Calculated properties

Crystal; Space group; Case; Theory; Remark; Result; experiment
K2LiFeCl6; Fm-3m; -; hybrid DFT (HSE06); -; calculated least direct gap 2.88 eV; -
TbScO3; Pnma; on the r2SCAN structure; PBE0; 4f levels left out; calculated least direct gap 7.10 eV; TbScO3 (Pnma): band gap 5.61 eV (film, ellipsometry)
Ba3 Bi4 Sc2; C2/m; -; hybrid DFT (HSE06); -; "calculated least direct gap 0.45 eV; calculated band gap with spin-orbit coupling 0.11 eV; calculated least direct gap with spin-orbit coupling 0.31 eV"; -
Bi4 F13 Fr1; I-4; -; hybrid DFT (HSE06); -; "calculated least direct gap 6.65 eV; calculated band gap with spin-orbit coupling 5.69 eV; calculated least direct gap with spin-orbit coupling 5.87 eV"; -
Al1 Mg1 O4 V1; Imma; -; r²SCAN+U; -; calculated least direct gap 1.58 eV; -
NaFe2Cl8; C2/m; -; r²SCAN+U+rVV10; -; calculated least direct gap 0.82 eV; -
AlRhO3; R3m; -; hybrid DFT (HSE06); -; "calculated least direct gap 3.93 eV; calculated band gap with spin-orbit coupling 3.85 eV; density 6.08 g/cm³; energy above competing phases 16 meV/atom"; -
Rb2Ag2TiSe4; C222; -; hybrid DFT (HSE06); -; "calculated least direct gap 2.45 eV; calculated band gap with spin-orbit coupling 2.10 eV"; -
Al1 Bi1 O3; Pmc2_1; -; hybrid DFT (HSE06); -; calculated least direct gap 4.02 eV; -
ramsdellite titanium dioxide; Pnma; -; DFT (r2SCAN); -; calculated least direct gap 3.08 eV; TiO2 (anatase, I41/amd): smallest direct gap 3.98 eV (experiment quoted from earlier work)
O6 Pu1 Te2; P2_1/c; -; hybrid DFT (HSE06); -; calculated least direct gap 2.84 eV; -
Li2ZnSnS4; Pc; -; DFT (r2SCAN); -; calculated least direct gap 2.72 eV; band gap 2.87 eV (powder, diffuse reflectance)
C4H2N5NaO; P2_1/c; -; r²SCAN+rVV10; -; calculated least direct gap 4.26 eV; -
Cs3 Pa1 Sc3 Se8; R-3m; -; hybrid DFT (HSE06); -; calculated least direct gap 1.64 eV; -
Sr2LuOsO6; P21/c; -; DFT (r2SCAN); -; "calculated least direct gap 1.13 eV; calculated band gap with spin-orbit coupling 0.82 eV"; -
Ra3 Se2 Te1; P-3m1; -; hybrid DFT (HSE06); -; "calculated least direct gap 2.86 eV; calculated band gap with spin-orbit coupling 2.39 eV; calculated least direct gap with spin-orbit coupling 2.59 eV"; -
Ba3 O4; P6_3/mmc; -; hybrid DFT (HSE06); -; "calculated least direct gap 3.68 eV; calculated band gap with spin-orbit coupling 3.29 eV"; -
lanthanum ytterbium oxide perovskite; -; -; hybrid DFT (HSE06); -; calculated least direct gap 5.01 eV; -
Ba1 O6 Pt1 U1; P-31c; -; hybrid DFT (HSE06); -; "calculated least direct gap 3.03 eV; calculated band gap with spin-orbit coupling 2.81 eV; calculated least direct gap with spin-orbit coupling 2.81 eV"; -
Cs2 Fe1 S4 V1; Fddd; -; r²SCAN+rVV10; -; calculated least direct gap 0.95 eV; -
As1 Au1 Rb2 S4; P2_1/m; -; hybrid DFT (HSE06); -; "calculated least direct gap 1.92 eV; calculated band gap with spin-orbit coupling 1.87 eV; calculated least direct gap with spin-orbit coupling 1.87 eV"; -
Br6 K1 Sr1 Tb1; P-31c; -; hybrid DFT (HSE06); 4f levels left out; calculated least direct gap 5.74 eV; -
C4H14Cl2N2O; C2/c; -; r²SCAN+rVV10; -; calculated least direct gap 5.90 eV; -
TlNiCrCl6; P312; -; hybrid DFT (HSE06); -; "calculated least direct gap 3.41 eV; calculated band gap with spin-orbit coupling 3.34 eV"; -